MgAs4 (P41212, 20 atoms per cell, diffraction) by measurement -> unit cell volume 458.1 Å³
KZr6CCl15 (Pmma, Z = 4, diffraction) by measurement -> unit cell volume 2492 Å³
TaB2 (AlB2 type, P6/mmm, Z = 1) by measurement -> unit cell volume 26.86 Å³
InSn2Br5 (anti-Tl5Se2I type, I4/mcm, Z = 4) by measurement -> unit cell volume 991 Å³
Ba7B4S13 (C2/c, 96 atoms per cell, diffraction) by measurement -> unit cell volume 2480 Å³
Na2Se (CaF2 type, Fm-3m, 12 atoms per cell) by measurement -> unit cell volume 317.2 Å³
Sb3Pd8 (R3, hexagonal axes, Z = 12, diffraction) by measurement -> unit cell volume 2155 Å³
AlH6C2N5F4 (Fdd2, 288 atoms per cell, 293 K, diffraction) by measurement -> unit cell volume 2676 Å³
Ag8GeS6 (Pna21, 60 atoms per cell, diffraction) by measurement -> unit cell volume 1199 Å³
BeP2 (I41/amd, Z = 4, tetragonal substructure cell of disordered stacking structure, X-ray diffraction) by measurement -> unit cell volume 188.7 Å³
RhSn (FeSi type (B20), P213, Z = 4) by measurement -> unit cell volume 134.2 Å³
CdSc2S4 (spinel, Fd-3m, 56 atoms per cell) by measurement -> unit cell volume 1236 Å³
ZrTe2 (hexagonal, P-3m1, Z = 1) by measurement -> unit cell volume 90.08 Å³
Sr3Fe2Cl2O5 (I4/mmm, Z = 2, powder XRD) by measurement -> unit cell volume 370.8 Å³
TiFe2Al (Fm-3m, Z = 4) by measurement -> unit cell volume 203.2 Å³
FeS2 (Pa-3, 12 atoms per cell, diffraction) by measurement -> unit cell volume 159 Å³
BeK4As2 (R-3m, hexagonal axes, Z = 3) by measurement -> unit cell volume 721.1 Å³
Sr2MnO4 (K2MgF4 type, I4/mmm, Z = 2) by measurement -> unit cell volume 178.5 Å³
C (β graphite, R-3m, hexagonal axes, 6 atoms per cell) by measurement -> unit cell volume 52.79 Å³
Ni21Sn2B6 (C6Cr23 type, Fm-3m, 116 atoms per cell) by measurement -> unit cell volume 1188 Å³
NbN (Fm-3m, 8 atoms per cell, diffraction) by measurement -> unit cell volume 84.14 Å³
Cs3PuH8O9 (C2/c, Z = 4, 293 K, diffraction) by measurement -> unit cell volume 1156 Å³
LaZn5 (P6/mmm, 6 atoms per cell, single crystal, 296 K, single-crystal X-ray diffraction) by measurement -> unit cell volume 110.1 Å³
Zn2SiO4 (S1_3 type, R-3, hexagonal axes, 126 atoms per cell) by measurement -> unit cell volume 1578 Å³